Calculated properties

- 10H-ZnS (P63mc), +1.5% biaxial strain in the (11-20) plane: r2SCAN meta-GGA calculated Eg^dir 2.535 eV; vs measured: unstrained ZnS (β, F-43m): band gap 3.54 eV (300 K)
- Ti2ZrSiO8 (No. 65): HSE06 hybrid DFT calculated Eg^dir 3.521 eV
- ZnAl2Se4 (R-3m), +3% biaxial strain in the (0001) plane: HSE06+D3 calculated Eg^dir 1.937 eV, hole effective mass mh* harmonically averaged over directions 0.736 m_0, total energy per atom referenced to zero strain 16.09 meV atom⁻¹, average in-plane stress (σxx + σyy)/2 (tensile > 0) 3.547 GPa; vs measured: unstrained ZnAl2Se4 (I-4): band gap 3.52 eV (13 K, optical energy gap)
- Cd2InTlF4Cl2 (No. 107), at 4 GPa: evGW0@PBEsol calculated Eg^dir 4.361 eV
- Al3In4P4As3 (No. 160), at 1 GPa: r2SCAN meta-GGA calculated Eg^dir 1.332 eV
- LiYS2 (I-42d): QSGW calculated Eg^dir 5.457 eV
- YSeH (No. 187): HSE06 hybrid DFT calculated Eg^dir 2.752 eV, median photon energy of the optical transitions 6.188 eV
- WO2Cl2 (No. 9): HSE06 hybrid DFT calculated Eg^dir 3.217 eV; vs measured: band gap 2.8 eV (UV-vis diffuse reflectance)